When Na3B3O4(OH)4 (Cc) is measured, the volume is 9.50 Å³/atom (293 K, diffraction). Na3B3O4(OH)4 [Cc] was studied in r²SCAN, where its cell volume per atom equals 9.4 Å^3/atom.
Ge4Se3S [Pmn21, #31] was studied in r²SCAN, where its EFG tensor eigenvalue V_zz for S equals 2.66 ×10²¹ V/m², its electric field gradient asymmetry η at the sulfur nucleus equals 0.32, its magnitude of e²qQ/h at the S site equals 4.46 MHz and its highest S NQR frequency equals 2.27 MHz.
Experimentally, CeSF (P4/nmm) has a volume of 18.58 Å³/atom (diffraction). cerium fluorosulfide [P4/nmm, #129] was studied in vdW-DF2, where its cell volume per atom equals 19.8 Å^3/atom.
GaAs0.4375P0.0625Sb0.5/In0.6875Ga0.3125P0.5625Sb0.4375 on InP(110) was studied in HSE06 with spin–orbit coupling, where its CBM of In0.6875Ga0.3125P0.5625Sb0.4375 relative to GaAs0.4375P0.0625Sb0.5 equals -0.041 eV, its VBM of GaAs0.4375P0.0625Sb0.5 relative to In0.6875Ga0.3125P0.5625Sb0.4375 equals 0.007 eV, its computed bandgap of GaAs0.4375P0.0625Sb0.5 equals 0.758 eV and its computed bandgap of In0.6875Ga0.3125P0.5625Sb0.4375 equals 0.723 eV.
SrTh3Si8 [P6/mmm, #191] was studied in r²SCAN, where its formation energy per atom equals -0.55 eV/atom.
Within r²SCAN, ScAg3P2O8 [C2/m, #12] is found to have a formation energy per atom of -2.09 eV/atom.
Within r²SCAN, the vacancy-Na pair (VO–NaZn) in zinc oxide is found to have a metastable E(+1/0) - E_VBM of 1.40 eV and a metastable E(0/-1) - E_VBM of 0.98 eV.
Ca2BeSi2O7 [P-421m, #113] was studied in r²SCAN (remark: signs depend on the cell's orientation), where its d14 equals 10.0 pC/N and its d36 equals 1.2 pC/N.